Calculated properties

| compound | space group | method | Debye characteristic temperature [K] | measured |
|---|---|---|---|---|
| perovskite neodymium gallate | - | HSEsol | 518 | Debye temperature 514.2 K (77 K, from elastic constants, ultrasonic elastic constants) |
| α-CsCl | Pm-3m | r2SCANh | 167 | Debye temperature 160.5 K (CsCl type, 298 K, from elastic constants, Hill average from single-crystal constants) |
| hafnium indium carbide MAX phase | - | r2SCAN0 | 399 | Debye temperature 330 K (211 MAX phase, calorimetric) |
| tetragonal bismuth copper oxyselenide | P4/nmm, tetragonal | HSEsol | 280 | Debye temperature 243 K (polycrystal, from elastic constants, from ultrasonic speeds of sound) |